DFT results

| Compound | Symmetry | System | Functional | Remark | Result | experiment |
|---|---|---|---|---|---|---|
| CaPb₃Br₈ | R-3m | - | r2SCAN+rVV10 | - | static k value 13.9 | - |
| CsFeO₂ | I-4 | - | r2SCAN+U | - | largest atom-resolved magnetic moment 3.71 μ_B; μ_0M 0.00 T; min(E_non-FM) − E_FM -222 meV per magnetic atom | CsFeO2 (Pbca): ordered moment 3.9 μB (for Fe, neutron powder diffraction) |
| NaMgAs | Pnma | - | HSE06 | - | calculated electronic band gap 1.76 eV | - |
| Mn₅Se₂S₃ | R3m | - | HSE06 | - | calculated smallest valence-to-conduction band separation at the same k-point 3.09 eV; volumetric mass density 3.73 g/cm^3 | - |
| Cs₃LaBr₆ | R-3c | - | r2SCAN | - | volumetric mass density 3.55 g/cm^3; energy relative to competing phases 9 meV per atom; cohesive energy per atom 3.57 eV atom⁻¹ | - |
| HfSiS | P4/nmm | pair: S Si | PET-MAD scaled to r2SCAN, in a cluster expansion on structures that the potential relaxed and DFT didn't | - | antisite concentration at 1000 K from a DFT-scaled cluster expansion of a machine-learned potential 0.0 %; DFT-scaled ordering energy (ML potential cluster expansion) 428 meV per atom | - |
| hafnium(IV) chloride (HfCl₄) | P2/c | - | r2SCAN with spin-orbit coupling, ΔSCF scaled to measurement | - | E_abs(Bi³⁺, A band) 3.77 eV | - |
| BaPbZr₂O₆ | Amm2 | - | HSE06 | - | calculated electronic band gap 4.99 eV | - |
| BaHgBO₃ | C2/m | - | r2SCAN+rVV10 | without LO-TO splitting | ω_max(Γ) 1241 1/cm | - |
| indium sesquioxide (In₂O₃) | P3₁21 | - | PW91 | - | average electron effective mass 0.13 m_e | In2O3 (Ia-3): electron mass 0.3 m_e (crystalline) |
| BiCuOSe | P4/nmm | - | HSE06 | - | E_f -0.69 eV atom⁻¹ | - |
| Ga6P4SbAs | Pm | -2.4% biaxial strain in the (001) plane | LDA | - | average electron effective mass 0.18 m_e | - |
| dolomite CaMgC₂O₆ | R-3 | at 6 gigapascals | PBEsol | - | relative change in volume ΔV/V_0 -5.580 % | - |
| Ca₄Hg₃Zn₄F₁₈ | P-1 | - | HSE06 | - | calculated electronic band gap 3.13 eV | - |
| antiperovskite Ca₃GeN | - | - | PBEsol | - | unit cell dimension a 4.755 Å; volumetric mass density 3.194 g/cm^3; ⟨d_NN⟩ 2.575 Å | a = 4.757 Å (cubic antiperovskite) |
| anhydrous zinc sulfate (ZnSO₄) | I-4 | - | r2SCAN | - | V/N 14.9 Å³/atom | ZnSO4 (Pnma): volume 11.55 Å³/atom (diffraction) |
| rock-salt RbBr | Fm-3m | at 4.5 GPa | HSE06@PBE | - | calculated electronic band gap 6.03 eV | RbBr (rocksalt, Fm-3m) at ambient pressure: band gap 7.4 eV |
| OsBe₃ | I4/mmm | - | r2SCAN | - | calculated smallest valence-to-conduction band separation at the same k-point 1.15 eV | - |
| AlBAs2 | P-4m2 | - | PBEsol+SOC | - | m_h* (harmonic average over directions) 0.212 m_e | - |
| SrPd2Ga | P63/mmc | - | r2SCAN | - | energy relative to competing phases 28 meV per atom; total DOS at the Fermi energy 0.44 per eV per atom | - |
| NbRu₂Al | P4/mmm | - | PBEsol | - | V/N 14.3 Å³/atom | NbRu2Al (Fm-3m): volume 14.43 Å³/atom (diffraction) |
| V | Im-3m | -1% biaxial strain in the (001) plane | PBE | - | ρ_0λ within the basal plane 3.448 10⁻¹⁶ Ω m²; ρ_0λ along c 3.507 10⁻¹⁶ Ω m²; strain energy 1.808 meV per atom; average in-plane stress (tensile positive) -2.380 GPa | - |
| GeSi₃ | C2/m | - | PET-MAD-S 1.6 (machine-learned potential) | - | V/N 20.7 Å³/atom | - |
| metallic silver (Ag) | - | -1.5% equibiaxial strain in (001) | r2SCAN | doubtful: the k-mesh, or the interpolation on it, may be too coarse | strain energy 0.391 meV per atom; average in-plane stress (tensile positive) -1.038 GPa | - |
| Zn₂SnS₄ | I-4 | - | r2SCAN+rVV10 | - | V/N 21.9 Å³/atom | - |
| SrRhH₂ | P4/mmm | - | r2SCAN | - | magnetic moment per atom 0.00 Bohr magnetons per atom | - |
| LiSrPo₃ | P4/nmm | - | r2SCAN+rVV10 | - | V/N 33.6 Å³/atom | - |
| LiIrIn₂ | Fm-3m | - | PBEsol | - | electron-phonon-coupling-weighted log-average phonon energy 10.1 meV; λ_L (clean limit) 33 nm; clean-limit coherence length 6926 nm; product λ⟨ω²⟩ of EPC constant and mean square phonon frequency 89 meV² | - |
| chalcopyrite lithium indium ditelluride | I-42d | - | PBEsol | - | volumetric mass density 4.826 g/cm^3; ⟨d_NN⟩ 2.746 Å; unit cell dimension a 6.419 Å; unit-cell parameter c 12.59 Å; average of the 4 shortest interatomic distances from the Li site 2.729 Å | density 4.87 g/cm³ (tetragonal), a = 6.419, c = 12.486 Å (tetragonal) |
| MgBe₃Ge₂O₈ | P3 | - | r2SCAN+rVV10 | - | E_f -2.35 eV atom⁻¹ | - |
| MgZnAl₄O₈ | F-43m | - | PBEsol | - | shear sound speed (polycrystalline) 4.998 km/s; θ_D^el 782.9 K | - |
| KCuS2 | C2/c | - | r2SCAN | - | E_f -0.59 eV atom⁻¹ | - |